Calculated properties

compound  symmetry  system  theory  result  observed
PuHBr2  #160  -  DFT-HSE06  calculated minimum vertical gap between the valence and conduction bands 3.19 eV  -
MnTi3(PO4)6  #146  -  DFT-HSE06  calculated minimum vertical gap between the valence and conduction bands 0.60 eV  -
FrZnNiF6  #74  -  DFT-HSE06  calculated minimum vertical gap between the valence and conduction bands 2.98 eV; calculated band gap in the presence of spin-orbit coupling 2.94 eV  -
Rb3Ag2CaF9  #164  -  DFT-HSE06  calculated minimum vertical gap between the valence and conduction bands 0.76 eV  -
RbSr2AsI2  #164  -  DFT-r2SCAN  calculated minimum vertical gap between the valence and conduction bands 1.52 eV  -
NaCaFeAmO6  #216  -  r2SCAN+U  calculated minimum vertical gap between the valence and conduction bands 0.53 eV  -
SrLaMnSnO6  P1  -  DFT-HSE06  calculated minimum vertical gap between the valence and conduction bands 2.37 eV; calculated band gap in the presence of spin-orbit coupling 2.23 eV  -
KSbS2  #15  -  DFT-HSE06  calculated minimum vertical gap between the valence and conduction bands 2.25 eV; calculated band gap in the presence of spin-orbit coupling 2.13 eV; calculated smallest direct gap including spin–orbit coupling (SOC) 2.13 eV  band gap = 1.67 eV (polycrystal, 300 K, database entry flagged as not calculated)
double perovskite La2NiTiO6  -  -  r2SCAN+U  calculated minimum vertical gap between the valence and conduction bands 3.52 eV  -
Cr2NiB2  #71  -  DFT-HSE06  calculated minimum vertical gap between the valence and conduction bands 1.16 eV  -
K3LaU2S6  #12  -  DFT-HSE06  calculated minimum vertical gap between the valence and conduction bands 0.83 eV  -
K2Li14Zr3O14  #71  -  DFT-HSE06  calculated minimum vertical gap between the valence and conduction bands 6.16 eV; calculated band gap in the presence of spin-orbit coupling 6.13 eV  -
SrGeI4  #12  -  DFT-HSE06  calculated minimum vertical gap between the valence and conduction bands 3.22 eV; calculated band gap in the presence of spin-orbit coupling 2.84 eV; calculated smallest direct gap including spin–orbit coupling (SOC) 3.06 eV  -
Cs4Au2Te  #122  -  DFT-r2SCAN  calculated minimum vertical gap between the valence and conduction bands 2.07 eV; calculated band gap in the presence of spin-orbit coupling 1.84 eV  -
KNaZnCl4  #11  -  r2SCAN+rVV10  calculated minimum vertical gap between the valence and conduction bands 5.13 eV  -
orthorhombic Cd2SnO4  -  r²SCAN-relaxed geometry  G₀W₀@r2SCAN  calculated minimum vertical gap between the valence and conduction bands 2.20 eV  -